Computed values

compound, space group, system, measured, functional, remark, result
hexagonal Na3P, P63/mmc, -2% biaxial strain in the (0001) plane, -, PET-MAD-S 1.6 (machine-learned potential), -, wavenumber of the lowest-lying optical phonon at the Brillouin zone centre (negative if imaginary) 85.39 1/cm
AsP7, Cm, -, -, rev-vdW-DF2, -, magnetic moment 0.00 Bohr magnetons per atom
Ra2SrF6, P-3m1, -, -, HSE06, -, ΔHf -3.94 eV/atom
TaVO4, P-421m, at the lattice parameters of TaNbO4, -, PBE, -, average DOS within approximately ±0.4 eV of the Fermi level 0.348 states/eV per atom; spin polarisation in the vicinity of the Fermi level 95.83 %; highest spin moment of any atom 1.735 Bohr magnetons
BaSmIr, Pnma, -, -, r2SCAN, 4f moments left out, magnetic moment 0.00 Bohr magnetons per atom
Li2VS2, P-3m1, -, -, r2SCAN+rVV10, -, largest local moment 2.43 Bohr magnetons; volume magnetization μ0M 0.00 T
AgGa, P-6m2, -, -, PBE, -, calculated bandgap 0.00 eV
B2 YZn, -, "(001) biaxial strain, ε = -2%", unstrained YZn (Pm-3m): volume = 22.90 Å³/atom (diffraction), r2SCAN, -, V/N 22.2 Å³/atom
LaAlS3, P63/mmc, -, -, "a learned potential, on a structure that the potential relaxed and DFT didn't", -, "MLIP-relaxed volume (no DFT relaxation) 19.36 Å³/atom; E_f (MLIP energy and geometry, not DFT-relaxed) -1.715 eV/atom; MLIP energy above competing phases (MLIP-relaxed structure, no DFT relaxation) 246 meV atom⁻¹"
LiAuO2, I4122, -, -, r2SCAN, -, ρ 8.34 g/cm³; decomposition energy ΔEd (compound minus competing phases) 16 meV atom⁻¹; E_coh 3.68 eV/atom
Cu7Co, Pmmm, -, -, vdW-DF-C09, -, calculated bandgap 0.00 eV
TiZr2N3, P-3m1, -, -, PBE, -, calculated bandgap 0.00 eV
half-Heusler ThPtSn, -, -, -, r2SCAN, -, "largest principal value of the r2SCAN BTE lattice thermal conductivity tensor at 300 K 4.09 W m⁻¹ K⁻¹; r2SCAN BTE mean free path Λ50 at 50% thermal conductivity accumulation at 300 K 17.5 nm; lattice contribution to the thermal conductivity at 300 K (directional average, single isotope per element, r2SCAN + BTE) 4.16 W m⁻¹ K⁻¹; r2SCAN BTE 4ph share of heat-carrying phonon scattering at T = 300 K 10 %"
CsGaS2-mC16, C2/c, -, -, PBE, -, calculated bandgap 3.05 eV
Ru2CoNiAl4, Cmmm, -, -, r2SCAN, -, cell length a 5.896 angstrom; lattice parameter b 11.48 angstrom; c-axis lattice parameter 2.945 angstrom
Cs2NaIrF6, R-3m, -, -, r2SCAN+rVV10, -, V/N 17.0 Å³/atom
perovskite KNiF3, -, -, Curie-Weiss temperature = -851 K (fit above 650 K), r2SCAN+U fit to orders, -, magnon bandwidth from energy mapping 69 meV; paramagnetic Curie temperature θp by total-energy mapping of magnetic orders -290 K; magnon velocity from energy mapping 24.4 km s⁻¹; T_N^MF (total-energy mapping) 270 K
"SiC: 4H-SiC with 3 Si added and 2 C removed, structure 4a4952", -, -, -, PBEsol, -, energy difference ΔE with respect to the starting configuration 0.04 eV
Na2Si2Se5, Cmcm, -, "Na2Si2Se5 (phase not stated): density = 3.44 g/cm³ (orthorhombic, calculated from lattice parameters, X-ray)", r2SCAN+rVV10, -, ρ 3.49 g/cm³; decomposition energy ΔEd (compound minus competing phases) -9 meV atom⁻¹; E_coh 3.67 eV/atom
MgAu2Sn2, P-4m2, -, -, r2SCAN, -, ρ 8.54 g/cm³; decomposition energy ΔEd (compound minus competing phases) 159 meV atom⁻¹; E_coh 3.19 eV/atom; density of states at the Fermi energy 0.52 per eV per atom
ordered Cd0.5Hg0.5S0.5Se0.5, P3m1, -, -, r2SCAN+D3(BJ), -, directional harmonic mean hole mass ⟨1/mh*⟩⁻¹ 0.126 m0
c-BP, -, "ε_[001] = +2.4%, uniaxial", -, GFN1-xTB (tight binding), -, directional harmonic mean hole mass ⟨1/mh*⟩⁻¹ 0.233 m0; elastic strain energy 5.596 meV atom⁻¹; uniaxial stress (tension positive) 6.291 GPa
Sc5In3, P63/mcm, -, -, PBE, -, ρ 4.90 g/cm³; decomposition energy ΔEd (compound minus competing phases) 39 meV atom⁻¹; E_coh 3.80 eV/atom; density of states at the Fermi energy 1.31 per eV per atom
YScTeSe, R3m, -, -, PBEsol with the coupling to phonons, -, Sommerfeld coefficient 5.82 mJ/(mol K²)
Cd3Te4, R-3m, -, -, r2SCAN+rVV10, -, ρ 5.81 g/cm³; decomposition energy ΔEd (compound minus competing phases) 185 meV atom⁻¹; E_coh 2.26 eV/atom; density of states at the Fermi energy 0.29 per eV per atom
SnSi3, R3m, on the lattice of GeSi3, -, r2SCAN, -, average nearest-neighbor distance ⟨dNN⟩ 2.320 angstrom; average distance from the Sn site to its 4 nearest neighbors 2.450 angstrom
ordered CdS0.5Se0.25Te0.25, Cm, "(001) biaxial strain, ε = -2%", -, HSE06@PBE, -, calculated lowest direct bandgap 1.103 eV
LaBN2, R-3c, -, -, an optimally tuned hybrid (PBE-based), -, tuned short-range exact-exchange mixing parameter 17.8 %; ⟨r²⟩ − ⟨r⟩² of the Wannier function used for tuning 2.27 Å²
(AsCl4)(BCl4), P-42m, -, -, r2SCAN+D4, -, calculated bandgap 1.61 eV
SrZrN2, P63/mmc, -, -, r2SCAN, -, calculated bandgap 0.85 eV
Cs4I3Cl, Pmmm, -, -, HSE06, -, calculated bandgap 4.82 eV
Zr2SnO5, P21/c, -, -, "r2SCAN with independent particles and HSE06's gap, at 589 nm", -, birefringence Δn at 589 nm for a photon energy below the direct gap 0.088; index of refraction at λ = 589 nm (if hν is below the direct bandgap) 2.27